formula; space group; case; theory; calculated band gap [eV]; experiment
M-YTaO4; -; -; HSE; 5.71; band gap = 5.0 eV (transmittance)
NaNCO; R3m; -1.5% biaxial strain in the (0001) plane; PBE0@PBE; 6.73; -
CdZnSSe; P3m1, no. 156; -; GW (G0W0 from PBE); 1.53; Cd0.5Zn0.5S0.5Se0.5 (wurtzite, P63mc): band gap = 2.43 eV (film, 300 K, optical transmission)
ThRh2Ge2; I4/mmm, no. 139; -; r²SCAN; 0.00; -
MgVP2O7; C2, no. 5; -; r²SCAN+U; 3.27; -
LaRhSi3; I4mm; -; r²SCAN; 0.00; band gap = 0 eV (tI10 (BaNiSn3 type), a metal, no gap)
alpha-Al; -; +1.5% biaxial (001) strain at constant perpendicular cell length; GGA-PBE; 0.00; unstrained Al (Fm-3m): band gap = 0 eV (a metal, no gap)
Ba2O; Ibam, no. 72; -; HSE; 0.00; -
Li2Ba3Cd2S6; R-3m; -; r²SCAN+rVV10; 2.38; -
B3N2As; I-4m2, no. 119; -; GGA-PBEsol; 0.64; -
PtInAl; P4/mmm, no. 123; -; r²SCAN; 0.00; -
Cs2AgClF8; Immm, no. 71; -; DD-r²SCANH with spin-orbit coupling; 5.83; -